formula, symmetry, case, theory, V/N [Å³/atom], experimental value
HgP2, P6_3/mmc, -, optB86b-vdW, 22.7, -
Nb3Cu, Pm-3n, -, DFT (LDA), 15.8, -
BaFe2P4, I4/mmm, -, DFT (r2SCAN), 17.8, -
B19 WIr, -, -, DFT (r2SCAN), 14.9, volume = 14.78 Å³/atom (diffraction)
LaCoAl6, P4/mmm, -, DFT (PBEsol), 18.3, -
Ga12TeS11, P1, -, HSE06+D3, 21.6, -
MgZrO3 (magnesium zirconium trioxide), R3c, -, DFT (r2SCAN), 11.5, -
MnRu3, Imm2, -, DFT (r2SCAN), 13.4, -
Cu2GeS3 (copper germanium sulphide), Cmc2_1, -, DFT (r2SCAN), 18.3, -
TaCo3, P6_3/mmc, -, DFT (r2SCAN), 11.8, TaCo3 (Pm-3m): volume = 12.36 Å³/atom (diffraction)
SrYAuSi3, Fmmm, -, DFT (r2SCAN), 21.6, -
LaLu3S4TeSe, P1, -, SG4, 27.7, -
Ca2PtIn, Amm2, -, DFT (r2SCAN), 26.8, -
HfZrTi2Ir2, Imm2, superlattice with 1/1 periodicity, GAM, 17.5, -
Zn2Sc2Zr, I4/mmm, -, SevenNet-l3i5 (machine-learned potential), 20.2, -
CsK2BiF6, R3, -, DFT (PBEsol), 21.8, -